Reported measurements

Task: give the experimental result for C6H3O4N2Cl (P21/c, Z = 4, 150 K, diffraction).
Answer: unit cell volume 790 Å³

Task: give the experimental result for Os (hcp, P63/mmc, 2 atoms per cell, 298 K).
Answer: unit cell volume 28 Å³

Q: What unit cell volume has been measured for CaF2 (cubic, Fm-3m, 12 atoms per cell)?
A: 163 Å³.

Q: What unit cell volume has been measured for K2GeAs2 (Ibam, Z = 4, diffraction)?
A: 612 Å³.

Q: What unit cell volume has been measured for C (diamond, Fd-3m, 8 atoms per cell, 298 K)?
A: 45 Å³.

Task: give the experimental result for Cu2MnSnS4 (stannite, I-42m, Z = 2, 300 K).
Answer: unit cell volume 323 Å³

Task: give the experimental result for SbPdSe (P213, Z = 4, diffraction).
Answer: unit cell volume 253 Å³

Task: give the experimental result for Tl2PS3 (Pbca, 96 atoms per cell, diffraction).
Answer: unit cell volume 2490 Å³

Q: What unit cell volume has been measured for U (γ, bcc, Im-3m, 2 atoms per cell, 1100 K)?
A: 44 Å³.

Q: What unit cell volume has been measured for HfW2 (Fd-3m, Z = 8, diffraction)?
A: 434 Å³.

Task: give the experimental result for DyTl (CsCl type, Pm-3m, 2 atoms per cell, X-ray diffraction).
Answer: unit cell volume 52 Å³

Q: What unit cell volume has been measured for Ti2TlC (Cr2AlC type (H-phase), P63/mmc, 8 atoms per cell)?
A: 121 Å³.

Task: give the experimental result for CrB2 (P6/mmm, 3 atoms per cell, powder, X-ray diffraction).
Answer: unit cell volume 24 Å³

Q: What unit cell volume has been measured for RhIn (CsCl type (B2), Pm-3m, Z = 1)?
A: 33 Å³.

Task: give the experimental result for NaTaCl6 (P21/c, Z = 4, diffraction).
Answer: unit cell volume 842 Å³

Q: What unit cell volume has been measured for VSe2 (CdI2 type, P-3m1, Z = 1)?
A: 59 Å³.

Q: What unit cell volume has been measured for K2MnF4 (tetragonal, I4/mmm, 14 atoms per cell)?
A: 231 Å³.

Task: give the experimental result for Sc3InC (Pm-3m, Z = 1, powder).
Answer: unit cell volume 94 Å³

Q: What unit cell volume has been measured for Na3NpH6O8 (P21/c, 36 atoms per cell, 100 K, diffraction)?
A: 382 Å³.

Q: What unit cell volume has been measured for Th7Ni3 (P63mc, 20 atoms per cell, diffraction)?
A: 524 Å³.

Q: What unit cell volume has been measured for SrAu2Ge2 (I4/mmm, Z = 2, single crystal, single-crystal X-ray diffraction)?
A: 210 Å³.

Task: give the experimental result for CdSnO3 (Pnma, Z = 4, single crystal, 300 K).
Answer: unit cell volume 240 Å³

Q: What unit cell volume has been measured for CdO (Fm-3m, Z = 4)?
A: 103 Å³.

Task: give the experimental result for GdAlO3 (Pnma, 20 atoms per cell, 295 K, diffraction).
Answer: unit cell volume 208 Å³

Task: give the experimental result for NiAl2O4 (spinel, Fd-3m, 56 atoms per cell, phase in directionally solidified eutectic with NiO, X-ray diffraction).
Answer: unit cell volume 526 Å³

Q: What unit cell volume has been measured for Zr6FeBi2 (P-62m, Z = 1, polycrystal, powder XRD)?
A: 198 Å³.

Q: What unit cell volume has been measured for ZrGeTe4 (orthorhombic layered, Cmc21, 24 atoms per cell, single crystal XRD)?
A: 701 Å³.

Task: give the experimental result for Ca2ZnSi2O7 (hardystonite, P-421m, 24 atoms per cell).
Answer: unit cell volume 306 Å³

Task: give the experimental result for PrP (Fm-3m, 8 atoms per cell, diffraction).
Answer: unit cell volume 201 Å³

Q: What unit cell volume has been measured for TbCoGa5 (HoCoGa5 type, P4/mmm, 7 atoms per cell)?
A: 121 Å³.

Task: give the experimental result for RbAu (Pm-3m, Z = 1, single crystal, single-crystal structure refinement).
Answer: unit cell volume 69 Å³

Q: What unit cell volume has been measured for BaRh2Ge4S6 (layered pyrite-type orthorhombic Pbca, Pbca, 52 atoms per cell, single crystal, single-crystal XRD)?
A: 1020 Å³.